Tantalum
Ionization energy: 728 kJ/mol

Tungsten
Ionization energy: 759 kJ/mol

Rhenium
Ionization energy: 756 kJ/mol

Osmium
Ionization energy: 814 kJ/mol